First-principles data

YOF, P migration by the interstitial mechanism, rhombohedral, charge -1; r²SCAN (remark: this method missed its lab check); E_mig for diffusion in three dimensions 1.10 eV
majindeite (Mg₂Mo₃O₈), substitutional chromium on the magnesium site (Cr_Mg), Wyckoff position 2b at (1/3, 2/3, 0.44); r²SCAN with HSE06 band edges (remark: further charges may be stable); E_ZPL (hole capture, initial charge 0) 2.34 eV; reorganization energy for hole capture by the q = 0 defect 0.23 eV; average vibrational quantum for hole capture by a center of charge 0 81 meV; lower bound on the Huang–Rhys factor S for hole capture in charge state 0 2.9; ΔEb (classical, nonradiative hole capture, q = 0) 4.83 eV; luminescence band maximum for radiative capture of a hole by the defect with charge 0 2.11 eV
Sr2Al2Te5 in P-3m1, on the lattice of Ca2Al2Te5; r²SCAN+D3(BJ); theoretical VBM–CBM gap 0.80 eV
Nb₃Ga₂ in P4/mbm, #127; r²SCAN; λ 0.22; relative contribution of the three lowest phonon branches to λ 19 %; Tc 0.00 K; superconducting Tc from anisotropic theory 0.00 K; γ (with electron-phonon mass enhancement) 5.4 mJ/(K² mol of formula units); D(EF) including both spins 0.37 per eV per atom
BaPb₂Te₃ in P3̄m1, #164; PET-OMAD-S (machine-learned potential); ΔHf -0.81 eV atom⁻¹
SrCa₂N₂ in P3̄m1, #164, holes; r²SCAN with spin–orbit coupling; thermoelectric power (TEP) at room temperature with doping of 1e+18 per cubic centimetre 670 μV K⁻¹; thermoelectric power (TEP) at room temperature with doping of 1e+19 per cubic centimetre 472 μV K⁻¹; thermoelectric power (TEP) at room temperature with doping of 1e+20 per cubic centimetre 277 μV K⁻¹; thermoelectric power (TEP) at room temperature with doping of 1e+21 per cubic centimetre 111 μV K⁻¹
C20H15NS in P21; r²SCAN+rVV10; ΔHf 0.03 eV atom⁻¹
CsLiCe2S4 in Cmcm; r²SCAN+rVV10; electron effective mass me* along the a direction 0.64 m₀; electron mass parallel to the b-axis 1.1 m₀; electron effective mass me* along the c direction 2.6 m₀
Ca2Ni3O8 in C2/m, temperature: 600, bands: hse06, carriers: holes, doping: 19; AMSET without the carriers' screening of phonons (r²SCAN's bands fitted to HSE06's, with spin-orbit coupling); AMSET hole drift mobility at T = 600 K 2 cm2/V·s; hole mobility μh at 600 K along the second-highest-mobility axis (AMSET) 3 cm2/V·s; relative contribution of polar optical phonons to hole scattering in the pure crystal at 600 K 97 %; polar optical phonon scattering rate of holes in the pure crystal at 600 K 221.1 per ps; hole mobility at p = 10¹⁹ cm⁻³ and 600 K (AMSET) 2 cm2/V·s; p-type conductivity at p = 10¹⁹ cm⁻³ and 600 K (AMSET) 2 S/cm
Sr2LaAl2Ge4 in C2/m; r²SCAN; mean density of states in a window of roughly ±0.4 eV centred on EF 0.374 states/eV per atom; Sr₃Al₂Ge₄–La₃Al₂Ge₄ mixing energy (C2/m endmembers as reference) 37.01 meV/atom
Y₃IrO₆ in R3̄, #148, oxygen vacancy (V_O), Wyckoff position 18f (0.04, 0.21, 0.4); DD-RSH-CAM; (+1/0) level relative to the valence band maximum 1.76 eV; (+1/0) level's depth below the conduction band minimum 3.52 eV
B1 ThSe; r²SCAN+rVV10; B0 111 GPa; vs measured: bulk modulus 125 GPa
AcScNpO6 in P-31c; r²SCAN; Np local moment 1.01 μ_B; O local moment -0.04 μ_B
Lu₂O₃ in R3̄c, #167; HSE; theoretical direct band gap 5.90 eV; theoretical Eg (with SOC) 5.86 eV; vs measured: Lu2O3 (Ia-3): band gap 5.5 eV (optical edge)
MgPt₂Zn₂Ga₂ in R3̄m, #166; r²SCAN; avg. Bader charge (Mg) 1.65 e; avg. Bader charge (Pt) -1.60 e; avg. Bader charge (Zn) 0.43 e; avg. Bader charge (Ga) 0.36 e
FeGaRh₂O₆ in R3, #146; r²SCAN+U (remark: the magnetic order is undecided); largest atomic magnetic moment 3.93 μ_B; μ0M 0.57 T; energy by which FM order is favored over the best competing order 0.0 meV per magnetic atom
BaPdCm₂O₅ in P4/mbm, #127; r²SCAN shifted to the HSE06 gap; ordinary refractive index at 589 nm 2.30; refractive index along the c axis at 589 nm 2.38
HfCoNiGa in F4̄3m, #216; HSE; theoretical single-spin-channel band gap 1.17 eV
cinnabar-type HgO; r²SCAN with spin–orbit coupling; intrinsic thermopower at 900 K with a scattering rate proportional to the density of states -879 μV K⁻¹
CsSrP in P4/nmm, #129; HSE; elastic stiffness constant C33 34.79 GPa; elastic stiffness constant C44 4.34 GPa; νH 0.307; longitudinal wave speed cL in a polycrystal 3.029 km s⁻¹; transverse elastic wave velocity in the polycrystal 1.598 km s⁻¹; elastic Debye temperature θD 156.7 K
Ti2FeNiPt2Ga2 in P-4m2; r²SCAN (remark: metallic, and in good metals electrons carry most of the heat); Pugh ratio (K/G) 4.18; longitudinal wave speed cL 4.75 km s⁻¹; transverse wave speed cT 2.02 km s⁻¹; vm 2.29 km s⁻¹; T_Debye 283 K; minimum phonon thermal conductivity 0.84 W/m·K
Ti₂Te in Pnnm, #58; r²SCAN; per-atom electron population of the occupied Ti(3d) states 3.1; Ti 3d-band center vs. EF (occupied states) -1.57 eV; per-atom electron population of the occupied Te(5s) states 1.7; Te 5s-band center vs. EF (occupied states) -13.18 eV; per-atom electron population of the occupied Te(5p) states 4.4; Te 5p-band center vs. EF (occupied states) -5.03 eV
Y₆AgAu₅ in Cmmm, #65; r²SCAN; real dielectric function ε1(633 nm) -3.6; absorptive part ε2 of the complex permittivity for 633 nm light 5.4
Na₂PbBr₄ in Cmmm, #65; DD-RSH-CAM; theoretical VBM–CBM gap 5.30 eV
NbTe₄(110) on SrGa₄O₇(001); r²SCAN+rVV10 with HSE06 band edges (remark: this method failed a lab check: a barrier's change between two metals on one substrate); Schottky barrier height for electrons 1.32 eV; Schottky barrier height for holes 3.06 eV
chalcopyrite MgSiN₂; r²SCAN; crystal density 3.16 g/cc; cohesive energy Ec 5.33 eV atom⁻¹; vs measured: MgSiN2 (Pna21): density 3140 kg/m³ (ceramic, 300 K)
ordered Mg₀.₂₅Cd₀.₇₅Sb₂ in C222, #21, temperature: 300; Boltzmann equation in r²SCAN+rVV10; average lattice thermal conductivity at room temperature from the Boltzmann transport equation with r2SCAN 1.44 W/m·K; κ_lat along the lowest-conductivity axis (T = 300 K, BTE, r²SCAN) 1.12 W/m·K; anisotropy factor κ_lat(max)/κ_lat(min) at room temperature from the BTE with the r2SCAN meta-GGA 1.67; ⟨Γ/ω⟩ (phonon BTE, r2SCAN, 300 K) 2.38 %; off-diagonal share of the lattice thermal conductivity at room temperature from r2SCAN Boltzmann transport 6.74 %
BaB₂S₄ in P2₁/c, #14, 600 K; r²SCAN; median group velocity of heat-carrying phonons along the direction of highest thermal conductivity 1.8 km s⁻¹; median phonon scattering time for heat-carrying modes in the direction of best heat conduction 5.8 ps
ordered AlTa₀.₅Nb₀.₅O₄ in Cm, #8, (100) in-plane biaxial strain of -3%; HSE06@PBE; theoretical VBM–CBM gap 5.87 eV
Rb4TlLa3O8 in R-3m; HSE; theoretical Eg (with SOC) 2.49 eV
CeHg₂Co₃F₁₂ in C2/m, #12; r²SCAN+U; Weiss temperature -75 K
Co₂Al₅ in P6₃/mmc, #194; r²SCAN; V/N 13.5 Å3/atom; vs measured: volume 13.67 Å³/atom (diffraction)